compound; symmetry; case; theory; remark; result; experiment
Ta-Cu compound Ta3Cu2; I4/mmm; -; GGA-PBEsol; without LO-TO splitting; highest optical phonon frequency at Γ 204 cm-1; -
α-ThSi2-type LaGe2(103) surface; I41/amd; Ge-terminated, with LaGe beneath; r²SCAN; -; Ge surface-atom displacement along the outward normal, referenced to the slab center -0.27 Å; -
hafnium zirconium titanium selenide (HfZr2TiSe8); P3m1; -; r2SCAN+D3(BJ); -; "a-axis lattice constant 3.724 Å; cell parameter along the c axis 24.53 Å"; -
GeSe1.25S0.75; Fdd2; random alloy; HSE; -; calculated band gap including spin-orbit coupling 2.73 eV; -
strontium aluminum germanide (SrAl3Ge); I4mm; -; r²SCAN; -; "PDOS(EF) of strontium 4d orbitals per eV per atom of Sr 0.60; PDOS(EF) of aluminum 3p orbitals per eV per atom of Al 0.29; PDOS(EF) of germanium 4s orbitals per eV per atom of Ge 0.21; PDOS(EF) of germanium 4p orbitals per eV per atom of Ge 0.27"; -
platinum boride (Pt4B); P4/nmm; -; r²SCAN; -; "unscreened intraband plasma energy 6.35 eV; lowest unscreened intraband plasma energy over electric-field directions 3.77 eV; Q_LSP (−ε′/ε″) at 633 nm 0.60; solar absorptance at zero transmittance 29 %; fraction of daylight transmitted by a 10-nm-thick film 23 %; width of the photon-energy range with hyperbolic dispersion 0.00 eV"; -
strontium silver titanium fluoride (SrAg2TiF8); P2/m; -; r2SCAN shifted to the HSE06 gap; -; "optical absorption edge at 1 μm⁻¹ (direct transitions only) 3.58 eV; calculated onset energy in excess of the band gap Eg 0.12 eV; optical absorption edge at 10 μm⁻¹ (direct transitions only) 3.81 eV; α at 589 nm (direct transitions only) 0.00 per μm; ideal PCE at 0.5 μm absorber thickness (direct transitions only) 0.9 %"; -
Mo2TiSiN2; P4mm; with the lattice vectors of CrMo2SiN2; LAK; -; electronic DOS in a window of about ±0.2 eV centered on the Fermi energy 0.827 states/eV per atom; -
iron cobalt phosphide (FeCoP); P-62m; -; HSE; -; calculated band gap 0.00 eV; -
tin silicide (SnSi7); Cm; biaxially strained by +1.6% in the (001) plane; HSE; -; lowest ω_opt(Γ) (< 0 if imaginary) 81.88 cm-1; -
Cs2SnN6H12; P-3; barium-for-cesium substitution; r2SCAN+rVV10 with HSE06 band edges; -; "trap level Et − Ev (+/-) 3.77 eV; trap depth Ec − Et (+/-) 0.47 eV"; -
zinc-blende ZnS; F-43m; +0.5% biaxial strain in the (111) plane; HSE; -; calculated smallest direct gap 3.332 eV; ZnS (sphalerite, F-43m): band gap 3.8 eV (p-type)
C16H28N2O10PtS4; P-1; -; HSE; -; "calculated direct band gap 2.26 eV; calculated band gap including spin-orbit coupling 2.01 eV; calculated min. direct gap (incl. SOC) 2.10 eV"; -
SrCd2Sb2; P-3m1; -; r2SCAN+rVV10 shifted to the HSE06 gap; -; "no(589 nm) 4.22; RI at 589 nm (along c) 4.23"; -
Ti-Nb-In compound Ti6NbIn3; P21/m; -; r²SCAN; -; "Vzz(Nb) 8.14 ×10²¹ V/m²; (Vxx − Vyy)/Vzz at the Nb site 0.13; modulus of the niobium nuclear quadrupole coupling e²Qq/h 63.0 MHz; frequency of the uppermost Nb NQR line 10.5 MHz"; -
Co4Zn5; I4/mmm; -; r²SCAN; -; "elastic stiffness C11 250 GPa; elastic stiffness C12 40.8 GPa; elastic stiffness C13 119 GPa; elastic stiffness C33 188 GPa; elastic stiffness C44 97.4 GPa; elastic stiffness C66 28.4 GPa"; -
neodymium telluride (Nd2Te3); Pnma; (100) slab, Te-terminated, with Nd and Te beneath, from the bulk band edges; HSE; 4f levels left out; surface ionisation energy 5.18 eV; -
orthoferrite FeTmO3; -; -; HSE; 4f levels left out; calculated direct band gap 3.67 eV; -
mercury cadmium sulfide (Hg2CdS3); Cc; neutral mercury-site vacancy, 4a site (0.0, 0.08, -0.0), Hg-rich conditions; r2SCAN+rVV10; -; ΔEf 2.28 eV; -
LaInTe2; Amm2; holes; HSE06 + spin-orbit coupling; -; "peak thermoelectric power factor per relaxation time at 300 K 6.7 ×10¹⁰ W/(m K² s); peak thermoelectric power factor per relaxation time at 600 K 26 ×10¹⁰ W/(m K² s); peak thermoelectric power factor per relaxation time at 900 K 52 ×10¹⁰ W/(m K² s)"; -
barium aluminum tin oxide (BaAl2SnO6); P-3m1; -; r2SCAN+rVV10; doubtful: it includes the strain energy of another functional's geometry; E_f -2.60 eV atom⁻¹; -
Li4MnV3P4O16; Pm; -; r2SCAN+U; -; "electron effective mass me* along the b direction 0.59 m_e; me* (11° from c*) 0.61 m_e; electron effective mass at 11° from the a axis 0.66 m_e"; -
Ba4Hf3S10; I4/mmm; holes; r2SCAN + spin-orbit coupling; The undoped crystal's own electrons and holes change the coefficient by 10 μV/K or more up to 10¹⁹ per cm³ at 900 K, and the second set's often at heavier doping and lower temperature too. Those values hang on the gap, and on giving electrons and holes the same relaxation time. r2SCAN usually makes a gap too narrow. HSE06 gives these bands a gap of 1.43 eV; "thermopower at 900 K for a doping level of 1e+18 cm⁻³ 56 uV/K; thermopower at 900 K for a doping level of 1e+19 cm⁻³ 557 uV/K; thermopower at 900 K for a doping level of 1e+20 cm⁻³ 377 uV/K; thermopower at 900 K for a doping level of 1e+21 cm⁻³ 179 uV/K"; -
Sr-Mg-Pt-Zn compound Sr2MgPt3Zn4; P-4m2; -; r²SCAN; -; "perceptual lightness L* 84; CIE 1976 a* coordinate 0.00; b* coordinate in CIELAB colour space 10; C*ab 10"; -
LaRe4GeSi; Amm2; -; r²SCAN; -; resistivity–mean free path product along the worst axis 52.4 ×10⁻¹⁶ Ω m²; -
Cs2Ag2VTe4; C222; -; r2SCAN+rVV10; -; density of states at the Fermi energy including spin-orbit interaction 0.23 per eV per atom; -
Sc4IrPt3; Pmmm; -; r²SCAN; -; "reflectance at 450 nm 22 %; reflectance at 550 nm 55 %; reflectance at 633 nm 64 %; reflectance at 650 nm 65 %"; -
Li-Pb compound Li3Pb; Fm-3m; -; r²SCAN; -; "reflectance at 450 nm 38 %; reflectance at 550 nm 7 %; reflectance at 633 nm 58 %; reflectance at 650 nm 68 %"; -
LuCsP2Se7; C2; -; r2SCAN+rVV10 shifted to the HSE06 gap; -; "calculated onset energy in excess of the band gap Eg 0.32 eV; optical absorption edge at 10 μm⁻¹ (direct transitions only) 2.87 eV; α at 589 nm (direct transitions only) 0.00 per μm; ideal PCE at 0.5 μm absorber thickness (direct transitions only) 11.7 %"; -
Ti-Ni-Pt-Ga compound TiNiPtGa; F-43m; -; r²SCAN; -; "imaginary dielectric function ε2 (interband only) at 0.5 eV 35; imaginary dielectric function ε2 (interband only) at 0.75 eV 51; imaginary dielectric function ε2 (interband only) at 1 eV 24; imaginary dielectric function ε2 (interband only) at 1.25 eV 13; imaginary dielectric function ε2 (interband only) at 1.5 eV 17; imaginary dielectric function ε2 (interband only) at 2 eV 19"; -
silver mercury aluminum sulfide (AgHg2AlS4); I-42m; (101) slab, terminated by a half layer of Ag, with S beneath; r²SCAN; -; surface energy σ 0.30 J/m^2; -
orthorhombic perovskite NbKO3; -; -; r²SCAN; -; E_f -2.78 eV atom⁻¹; formation enthalpy -1336 kJ/mol (orthorhombic perovskite, powder, 298 K, oxide melt solution calorimetry with thermochemical cycle)